{"formula": "kravtsovite (PdAg2S)", "xc": "r²SCAN", "real part of the dielectric function at 633 nm": 7.6, "imaginary part of the dielectric function at 633 nm": 10}
{"formula": "Co21Ga2B6 (cobalt gallium boride)", "sg": "Fm-3m", "xc": "r²SCAN", "net magnetic moment μ [μB/atom]": 0.9}
{"formula": "intermetallic Ti2CuZn", "sg": "P4/mmm", "xc": "r²SCAN", "real part of the dielectric function at 633 nm": -0.97, "imaginary part of the dielectric function at 633 nm": 20}
{"formula": "TlZnPdF6", "sg": "Imma", "xc": "r²SCAN", "electron DOS effective mass [m_e]": 11, "effective density of states at the conduction band edge at 300 K [per cm³]": 9.4e+20, "energy separation to the next conduction band of the same spin [eV]": 0.39, "effective mass (holes) [m_e]": 3.0, "m*_DOS,h [m_e]": 8.4, "effective density of states in the valence band at 300 K [per cm³]": 6.1e+20}
{"formula": "antiperovskite Ca3TlN", "xc": "the Boltzmann equation for a metal (r2SCAN, scaled by Ziman's formula, with PBEsol's spin-orbit correction)", "Ziman resistivity ρe-ph at T = 77 K (r²SCAN plus SOC correction, if any) [uOhm cm]": 9.03}
{"formula": "NbGe2 (niobium germanide)", "sg": "Fddd", "xc": "HSE06", "Debye temperature derived from elastic moduli [K]": 468.1}
{"formula": "1L Sb2Te3/Cu(100) interface", "xc": "r2SCAN+rVV10", "work of separation without relaxation [J m⁻²]": 1.24, "height of the monolayer above the substrate surface [angstrom]": 2.29, "WF of the contact [eV]": 4.66, "E_vac(with sheet) − E_vac(without sheet) [eV]": -0.351}
{"formula": "intermetallic Fe6Cu2Al", "sg": "R-3", "case": "double counting: fixed, bands: r2scan, kelvin: 600", "xc": "r2SCAN+DMFT at 600 K with a fixed double counting, paramagnetic", "DMFT bandgap Eg in the PM phase [eV]": 0.0, "maximum single-axis long-lived local moment of the paramagnetic phase from DMFT [Bohr magnetons]": 1.75, "largest unscreened (instantaneous) local moment along one axis within DMFT [Bohr magnetons]": 2.31}
{"formula": "InAl2N3", "sg": "P3m1", "case": "+0.75% biaxial strain in the (10-10) plane", "xc": "r²SCAN", "remark": "without LO-TO splitting", "highest phonon wavenumber at q = 0 (without LO–TO splitting) [cm^-1]": 833}
{"formula": "MgTiO3(0001) [R-3] grown on Ga2O3(0001) [R-3c]", "xc": "r2SCAN+rVV10 with HSE06 band edges", "valence band lineup (film measured from the substrate) [eV]": -0.75, "conduction band lineup (film measured from the substrate) [eV]": -0.12}
{"formula": "AlN", "sg": "Fm-3m", "measured": "AlN (F-43m): smallest direct gap 5.93 eV (film, spectroscopic ellipsometry); AlN (wurtzite, P63mc): density 3.3 g/cm³ (298 K)", "xc": "HSE06+D3", "computed direct gap Eg^dir [eV]": 7.80, "density [g cm⁻³]": 4.28, "signed distance to the hull of all other phases (positive above) [meV/atom]": 59}
{"formula": "MgCd7SSe7", "sg": "P3m1", "xc": "PET-MAD-S 1.6 (machine-learned potential)", "lowest zone-center optical phonon frequency (negative if imaginary) [cm^-1]": 18.65}
{"formula": "intermetallic HfZr6Nb", "sg": "Amm2", "xc": "r²SCAN", "stiffness coefficient c55 [GPa]": 38.4, "stiffness coefficient c66 [GPa]": 44.1}
{"formula": "Ca2Cu2AsSb(11-20)", "sg": "P-6m2", "case": "thickness t = 4.3 Å", "xc": "HSE06", "computed VBM–CBM gap [eV]": 1.5}
{"formula": "BaNiNpS3 (barium nickel neptunium sulfide)", "sg": "Cmcm", "xc": "r²SCAN", "computed direct gap Eg^dir [eV]": 0.12, "computed fundamental gap including spin–orbit effects [eV]": 0.15}
{"formula": "InCrTeO6", "sg": "P-31c", "xc": "r2SCAN + SOC", "magnetocrystalline anisotropy energy per unit volume [MJ/m³]": 0.10, "E_MAE [meV per magnetic atom]": 0.067}
{"formula": "ilmenite AgSbO3", "sg": "R-3", "case": "negative charge carriers (e⁻)", "xc": "HSE06 + SOC", "maximum power factor divided by relaxation time at 300 K [×10¹⁰ W/(m K² s)]": 2.2, "maximum power factor divided by relaxation time at 600 K [×10¹⁰ W/(m K² s)]": 6.1, "maximum power factor divided by relaxation time at 900 K [×10¹⁰ W/(m K² s)]": 11}
{"formula": "HgZnS2 (mercury zinc sulfide)", "sg": "Cm", "case": "negative charge carriers (e⁻)", "xc": "r2SCAN + SOC", "thermoelectric power (TEP) at 900 K with doping of 1e+18 per cubic centimetre [μV/K]": -372, "thermoelectric power (TEP) at 900 K with doping of 1e+19 per cubic centimetre [μV/K]": -193, "thermoelectric power (TEP) at 900 K with doping of 1e+20 per cubic centimetre [μV/K]": -71}
{"formula": "TcNi2B2 (technetium nickel boride)", "sg": "C2/m", "case": "(31-2) face, treated as non-magnetic", "xc": "r²SCAN", "electron work function [eV]": 5.1}
{"formula": "intermetallic HfCoRhCu", "sg": "Pmmm", "xc": "r²SCAN", "stiffness coefficient c11 [GPa]": 247, "stiffness coefficient c12 [GPa]": 147, "stiffness coefficient c13 [GPa]": 160, "stiffness coefficient c22 [GPa]": 266, "stiffness coefficient c23 [GPa]": 122, "stiffness coefficient c33 [GPa]": 305}
{"formula": "KNd2CuS4 (potassium neodymium copper sulfide)", "sg": "Cmcm", "xc": "r²SCAN", "incompressibility [GPa]": 52}
{"formula": "NH4RbSO4", "sg": "Pnma", "xc": "r2SCAN shifted to the HSE06 gap", "photon energy at which the direct absorption coefficient reaches 1 μm⁻¹ [eV]": 8.53, "computed absorption onset relative to the band gap [eV]": 1.48, "photon energy at which the direct absorption coefficient reaches 10 μm⁻¹ [eV]": 9.11, "direct contribution to the absorption coefficient at 589 nm [per μm]": 0.00, "ideal solar cell efficiency η (thickness L = 0.5 μm, direct absorption) [%]": 0.0}
{"formula": "Ga5Si (gallium silicide)", "sg": "P-1", "xc": "r²SCAN", "volume [Å³ per atom]": 20}
{"formula": "MgRuO4", "sg": "Pnc2", "case": "+1.6% biaxial strain in the (001) plane, other dimensions held", "xc": "SevenNet-0 (machine-learned potential)", "energy difference ΔE with respect to the unstrained lattice [meV/atom]": 3.927, "avg. in-plane stress (+ = tension) [GPa]": 3.446}